Calculated properties

Within HSE06, the lanthanum tungsten rhenium oxide La₄W₅ReO₂₄ (P1) (no spin) is found to have a formation energy from the elements of -2.6 eV atom⁻¹. Within r2SCAN, the thallium copper uranium sulfide Tl₂Cu₂US₄ (C2/m) is found to have a CBM effective mass of 3.20 mₑ. A neutral vacancy on the O sublattice (V_{O}) in niobyl phosphate (Pna2₁) (site 4a at 0.12 0.34 0.71, O-rich) was studied in r2SCAN, where its energy of formation with atoms fixed at their unrelaxed positions equals 5.45 eV and its change in total magnetic moment equals 0.0 μB. Within r²SCAN + spin-orbit coupling, C7H7AgO3S (P21/c) is found to have a VB spin splitting of 0.00 meV, a linear spin-splitting coefficient for holes of 0.00 eV Å, a spin splitting of the conduction band of 0.00 meV and a spin-splitting parameter α of the conduction band of 0.00 eV Å. Sb-121 Mossbauer data on MoSbOF₉ (P2₁/c) was studied in r²SCAN+rVV10, where its Sb Mössbauer shift δ (w.r.t. InSb) equals 9.67 mm/s, its antimony nuclear quadrupole coupling e²Qq equals -9.58 mm/s, its principal EFG component Vzz at the Sb site equals 21.9 ×10²¹ V/m² and its asymmetry parameter η of the Sb EFG tensor equals 0.03. intermetallic Rh₂Bi₃ (R3̄c) was studied in r2SCAN, where its reflectance at 450 nm equals 54 %, its reflectance at 550 nm equals 55 %, its reflectance at 633 nm equals 57 % and its reflectance at 650 nm equals 58 %. the sodium zinc bromide Na₂ZnBr₄ (Cmmm) was studied in PET-OMat-S (machine-learned potential), where its compression modulus equals 15 GPa. the cesium palladium chloride CsPd₂Cl₅ (Pnma) was studied in r²SCAN+rVV10, where its modulus of elasticity in shear equals 5.0 GPa, its Young's modulus (Y) equals 13.8 GPa, its transverse contraction ratio equals 0.37, its D_calc equals 4.08 g/cm³, its hydrostatic bulk modulus equals 17.3 GPa and its universal elastic anisotropy index equals 3.9. MnFeSi2 (P21) (double counting: fixed, bands: r2scan, kelvin: 600) was studied in r²SCAN+DMFT at 600 K with a fixed double counting, where its spectral weight on magnetic ions normalised to the total at the poorer edge of the DMFT energy gap, assigned 0 if there is no gap or a broad band sets it equals 0.00 %. the potassium vanadium oxide KV₃O₇ (C2/m) was studied in r²SCAN+U, where its formation energy from the elements equals -2.5 eV atom⁻¹. In experiments on Na2SO4 (Fddd), the highest zone-centre phonon is 1154 cm⁻¹ (thenardite, Raman spectroscopy). Within r2SCAN, thenardite (Na2SO4) (Fddd) (remark: without LO-TO splitting) is found to have an ω_max(Γ) of 1150 cm-1. Within DD-RSH-CAM with spin-orbit coupling, Mg₂Zn₃SeS₄ (I4̄m2) is found to have a calculated energy by which the lowest direct gap exceeds the band gap with the DD-RSH-CAM functional of 0.00 eV. the barium gold sulfide BaAuS₆ (P1̄) was studied in r²SCAN+rVV10, where its formation energy from the elements equals -0.6 eV atom⁻¹. TiV₂SiC₄ (Pmm2) was studied in r2SCAN, where its DOS within ~0.4 eV of EF equals 0.441 states/eV per atom, its maximum zone-centre vibrational frequency of the computational cell equals 767.6 cm-1 and its ΔE_mix vs. Pmm2 TiSi₃C₄ and Pmm2 TiV₃C₄ equals 78.61 meV atom⁻¹. A (0 0 1) slab of strontium aluminum arsenide Sr₃AlAs₃ (Cmce) (Sr termination above 2 Sr, from the bulk band edges) was studied in HSE06, where its E_vac − E_CBM equals 2.1 eV. the potassium silver fluoride KAg₂F₆ (P4/m) was studied in r2SCAN, where its volume equals 17 Å3/atom. Within r2SCAN, Ti₄InC₂Se (P6̄m2) is found to have a real part of the dielectric function at 633 nm of 4.1 and an ε2 at 633 nm of 19. SrPt2P2 (P4/nmm) was studied in r2SCAN, where its volume equals 18 Å3/atom. Within r2SCAN, the barium bismuth vanadium oxide BaBiVO₅ (P1̄) is found to have a clamped-ion dielectric permittivity ε(∞) of 3.98, an ionic dielectric constant ε_ion of 11.2, a real part of the refractive index of 1.99, a birefringence magnitude of 0.204, a below-gap reflectance of 0.110 and an optical polarizability of 16.4 Å³ per formula unit. Cs3Sm3ZrS8 (R-3m) was studied in r²SCAN+rVV10 (remark: 4f levels left out), where its calculated minimum direct band gap equals 2.07 eV. Measurements on KNaNb2O6 (alloy, Amm2) find a bulk modulus of 127.7 GPa (resonant ultrasound spectroscopy). Within PBEsol, sodium potassium niobate (Amm2) is found to have a compression modulus of 147 GPa. Within HSE06, intermetallic Ni₂Ga₂Sn (P3̄m1) (-1.5% biaxial strain in the (0001) plane) is found to have a volume of 15 Å3/atom. Within SevenNet-0 (machine-learned potential), the indium copper iron sulfide InCuFe₂S₄ (I4̄2m) (+1.5% biaxial strain in the (001) plane) is found to have an E(ε) − E(0) of 1.516 meV atom⁻¹ and a mean biaxial stress (tension positive) of 0.779 GPa. Within r²SCAN+rVV10 shifted to the HSE06 gap, the cesium aluminum telluride CsAlTe₃ (P2₁/c) is found to have a zero-frequency electronic refractive index of 2.43, a clamped-ion dielectric permittivity ε(∞) of 5.90, a refractive index at a wavelength of 589 nm of 2.72, a static electronic birefringence of 0.322, a 589 nm birefringence of 0.504 and a threshold energy for direct absorption of 1 per micrometer of 2.33 eV. Within r²SCAN+rVV10, Si₀.₇₄Al₀.₂₆O₁.₈₇ glass (remark: a learned potential made the glass; the cells have voids) is found to have a minimum thermal conductivity at room temperature (Cahill-Pohl model) of 1.1 W/mK, a Cahill minimum lattice thermal conductivity κ_min at high temperature of 1.3 W/mK, a longitudinal acoustic (LA) sound velocity vLA of 6.04 km s⁻¹ and a transverse sound velocity of 3.63 km s⁻¹. Within r²SCAN+rVV10, CsCl-type NdHg (100) deposited on CdSb-type ZnAs (010) is found to have a smallest cross-interface atomic separation of 2.89 angstrom and an interfacial dipole shift of -1.12 eV. Within r2SCAN, the lanthanum iridium platinum silicide LaIrPt₂Si (P4mm) is found to have a ρ(300 K) of 13 micro-ohm cm. D022-Mn3Ga (I4/mmm) was studied in r²SCAN+rVV10, where its volume equals 13 Å3/atom. Within r2SCAN, intermetallic Sr₂CaCu₂ (P4/mbm) is found to have a nearest-neighbour spacing d(Cu–Cu) of 2.47 angstrom, a shortest Sr–Cu distance of 3.26 angstrom and a shortest Ca–Cu distance of 3.31 angstrom. MgZr4In (Cmmm) was studied in r2SCAN, where its zirconium 4d occupation number per atom equals 3.1, its occupied Zr 4d band centre relative to EF equals -1.39 eV, its indium 5s occupation number per atom equals 1.3, its occupied In 5s band centre relative to EF equals -5.94 eV, its indium 5p occupation number per atom equals 2.9 and its occupied In 5p band centre relative to EF equals -2.14 eV. Sb on Te's site in wurtzite CdTe (P63mc) was studied in r²SCAN+rVV10, against HSE06's band edges, where its acceptor level above the VBM equals 0.50 eV and its ionization energy of the deepest defect level, measured from the nearer band edge equals 0.50 eV. the magnesium manganese vanadium oxide MgMnV₅O₁₂ (P1) was studied in r²SCAN+U, where its Curie temperature equals 115 K, its mean-field estimate of the ordering temperature equals 193 K, its asymptotic Curie temperature equals 81 K, its total magnon bandwidth W_mag equals 147 meV, its magnon stiffness equals 76 meV Å² and its A_exch equals 1.3 pJ/m.